DFT results

[DFT-r2SCAN] SnWO5 (Pmc21): lowest optical phonon at the zone centre (negative if imaginary) = 38.48 cm⁻¹, mean electronic relative permittivity = 3.582, long-wavelength refractive index (mean over directions) = 1.893
[r2SCAN+rVV10] Nb1 O6 Re1(100) surface (C2, no. 5): surface semilocal ionisation energy = 8.40 eV, surface semilocal electron affinity = 6.58 eV
[a learned potential, on a structure that the potential relaxed and DFT didn't] Ga1 Ge1 Li1 Os1 (F-43m, no. 216): volume by a learned potential, on a structure that it relaxed and DFT didn't = 13.81 Å³ per atom, formation energy by a learned potential, on a structure that it relaxed and DFT didn't = -0.101 eV per atom, energy above rivals by a learned potential, on a structure that it relaxed and DFT didn't = 157 meV per atom
[PBEsol, Reuss's bound at 300 K] Mn1 N1 Ni1 (P4/mmm, no. 123): Reuss bulk modulus at 300 K by PBEsol = 220 GPa
[AM05] AuAg2Sn (P-6m2) (remark: doubtful: it includes the strain energy of another functional's geometry): energy of formation = 0.06 eV per atom
[r2SCAN+rVV10] phase III KNO3: density = 2.36 g/cm³, energy above competing phases = 7 meV/atom, cohesive energy = 3.96 eV/atom [lab value: KNO3 (Pnma): cohesive energy = 1804.1 kJ/mol, or 3.7396 eV per atom (298 K); KNO3 (α, Pnma): density = 2.11 g/cm³ (289 K)]
[HSE06@PBE] Bi2 Cl1 Lu1 O4 (P4/mmm, no. 123): computed smallest direct gap = 2.838 eV
[SevenNet-0 (machine-learned potential)] Li6SbBi (R-3m), Sn substituting for Bi, under -0.5% of biaxial strain in the (0001) plane ({111} on the underlying cubic axes), 1 in 4: substitution energy = 0.57 eV
[DD-r2SCANH with spin-orbit coupling] CdAs2 (Pna21): computed band gap = 1.69 eV [lab value: CdAs2 (I4122): band gap = 1.0 eV (approximate value, crystalline)]
[SCAN] NiAs-type SnCu: volume = 18.3 Å³ per atom [lab value: volume = 19.33 Å³/atom (diffraction)]
[DFT-HSE06] Be1 Na1 P1 (P4/nmm, no. 129): energy of formation = -0.53 eV per atom
[G0W0 with spin-orbit coupling] Br7 Ir3 Te1 (P3m1, no. 156): computed band gap = 2.22 eV
[PET-MAD-S 1.6 (machine-learned potential)] Al1 As2 Sc1 (P-4m2, no. 115): lowest optical phonon at the zone centre (negative if imaginary) = 72.47 cm⁻¹
[DFT-r2SCAN] IrCu (P-6m2): density of states within about 0.2 eV of the Fermi level = 1.134 states/eV per atom, mean Fermi velocity = 3.093 10⁵ m/s, shear modulus (Hill average) = 93.70 GPa, Young's modulus (Hill average) = 250.8 GPa, elastic constant C11 = 457.2 GPa, elastic constant C12 = 213.4 GPa
[PET-OMAD-S (machine-learned potential)] Heusler ScCu2In (Fm-3m): shear modulus (Hill average) = 46.33 GPa, Young's modulus (Hill average) = 120.6 GPa, elastic constant C11 = 132.5 GPa, elastic constant C12 = 85.58 GPa, elastic constant C44 = 72.90 GPa, Poisson's ratio (Hill average) = 0.301
[DFT (LDA)] Ag1 Cl6 Cu5 (P3m1, no. 156), under uniaxial strain of +1.5% in the [11-20] direction: energy relative to the unstrained cell = 0.322 meV/atom, uniaxial stress, positive in tension = 0.428 GPa
[DFT-r2SCAN] Sr3Zn3Sb4 (I-43d): computed band gap = 0.60 eV
[r2SCAN+rVV10] Br1 Ge2 I3 (R-3m, no. 166): net moment = 0.00 μB per atom
[rev-vdW-DF2] Mg2Ga2Se4S (P-3m1): density = 4.31 g/cm³, energy above competing phases = 24 meV/atom
[r2SCAN+rVV10] Br8 N4 P4 (I-4, no. 82): net moment = 0.00 μB per atom
[r2SCAN+rVV10] Bi1 F6 Zn1 (R-3, no. 148): density = 5.78 g/cm³, energy above competing phases = 66 meV/atom, cohesive energy = 3.54 eV/atom, states at Fermi level = 0.34 per eV per atom
[DFT-PBE] Pd2 Se1 Th2 (I4/mmm, no. 139): spin polarisation of the current, negative for the minority spin = 0.0 %, difference between the highest and the lowest plasma frequency = 3.35 eV
[DFT-PBE] zircon-type LuVO4 (I41/amd): volume = 13.1 Å³ per atom [lab value: volume = 12.80 Å³/atom (298 K, diffraction)]
[PBEsol+D3(BJ)+SOC] CdZnS2 (P-4m2), at 1 GPa: hole mass (harmonic mean over directions) = 0.350 m_e
[DFT-PBEsol] Zr2TiC3 (P-3m1): density of states within about 0.2 eV of the Fermi level = 0.152 states/eV per atom, Drude plasma energy (mean over directions) = 3.287 eV, Drude plasma energy (in the basal plane) = 3.244 eV, Drude plasma energy (along c) = 3.369 eV, resistivity times mean free path, ρλ (mean over directions) = 29.17 10⁻¹⁶ Ω m², resistivity times mean free path, ρλ (in the basal plane) = 30.34 10⁻¹⁶ Ω m²
[DFT-r2SCAN] EuLuN2 (P4/nmm): shear modulus = 86 GPa, Young's modulus = 216 GPa
[DFT-r2SCAN] Al2 F7 Na1 (Imma, no. 74): computed band gap = 8.09 eV
[GW (G₀W₀@LDA)] rhombohedral BaTiO3 (R3m): computed smallest direct gap = 4.295 eV [lab value: BaTiO3 (tetragonal, P4mm): smallest direct gap = 3.05 eV (single crystal, 298 K, from k^2 extrapolation, optical absorption edge)]
[DFT-PBE] B10 Ta2 Tb3 (P6/mmm, no. 191): density = 9.73 g/cm³, energy above competing phases = -23 meV/atom, states at Fermi level = 0.17 per eV per atom
[r2SCAN+rVV10] Rb2SnI (I-42m): mass that the first step gives off as I = 30.5 %
[DFT-HSE06] MnPtF6 (R-3): band gap by HSE06 = 3.06 eV
[r2SCAN+U+rVV10] Co1 I2 (I-42d, no. 122): energy of formation = -0.27 eV per atom [lab value: Co1 I2 (P-3m1): formation enthalpy = -88.7 kJ/mol, or -0.306 eV/atom (298 K)]